Simulation summary

| compound | space group | case | functional | result | expt. |
|---|---|---|---|---|---|
| V(P2)(SO4) | P4/n | - | r2SCAN+U | magnetic moment 0.00 μB per atom | - |
| tin(II) sulfide | P2_13 | - | DFT (r2SCAN) | mean atomic volume 27.6 Å³/atom | SnS (Pnma): volume = 24.19 Å³/atom (diffraction) |
| Pt3Ga | I4/mcm | - | rSCAN | average DOS within approximately ±0.4 eV of the Fermi level 0.522 states/eV per atom | - |
| Sn2GeSiO8 | I-4 | neutral Sn vacancy (8-fold site), 24-atom cell | DFT-PBEsol | mean radial displacement of the defect's first coordination shell (positive outward) 0.110 Å; largest atomic shift in the host crystal 0.302 Å | - |
| alpha-lithia | - | +2% biaxial strain in the (001) plane, other dimensions held | DFT-PBE | calculated minimum direct band gap 4.582 eV | - |
| Br | I41/amd | - | r2SCAN+D3 | volumetric mass density 4.65 g cm⁻³; decomposition energy (negative if stable) 230 meV per atom; electronic density of states at the Fermi level N(E_F) 0.44 per eV per atom | Br (solid, Cmce): density = 4.1 g/cm³ (solidified) |
| NiPd2F6 | P4_2/mnm | - | r2SCAN+U | maximum on-site magnetic moment 1.72 μ_B; saturation magnetization 0.00 T; energy of the lowest non-ferromagnetic order relative to the ferromagnetic state -61 meV per magnetic atom | - |
| HfO2 | Pca21 | no spin | DFT (r2SCAN) | volumetric mass density 10.47 g cm⁻³; cohesive energy E_c 7.80 eV/atom | HfO2 (monoclinic, P21/c): cohesive energy = 7.6959 eV per atom (0 K); HfO2 (phase not stated): density = 10.108 g/cm³ (X-ray diffraction) |
| copper scandium oxide | R-3m | on the lattice of CuGaO2 | BLYP | calculated minimum direct band gap 2.273 eV | unstrained CuScO2 (3-layer polytype, R-3m): optical gap = 3.88 eV (powder, UV-vis absorption spectra) |
| Cu2HgSiSe4 | I-4 | -1.6% biaxial strain in the (001) plane | PBE+D3(BJ) | calculated minimum direct band gap 0.157 eV | - |
| Fe3NiAs4 | Pmc2_1 | double counting: fixed, kelvin: 600 | PBEsol+DMFT at 600 K with a fixed double counting | magnetic-ion contribution to the states at the poorer edge of the DMFT gap (0 if there is no gap or a wide band sets it) 0.0 % | - |
| CaIn2 | P6_3/mmc | - | r2SCAN+rVV10 | calculated E_gap 0.00 eV | - |
| Zr2Cu | I4/mcm | - | DFT (r2SCAN) | magnetic moment 0.00 μB per atom | - |
| 1T-titanium diselenide | - | two-dimensional crystal, 2 layers | DFT (LDA) | energy of cleavage 0.31 J m⁻² | - |
| TiNi2Al | Fm-3m | - | DFT (r2SCAN) | E_f -0.64 eV/atom | - |
| K2PdC2 | P-3m1 | - | DD-RSH-CAM with spin-orbit coupling | calculated E_gap 3.14 eV | optical gap = 2.55 eV (at the absorption edge's inflection point, at an unstated temperature, by diffuse reflectance, on a powder) |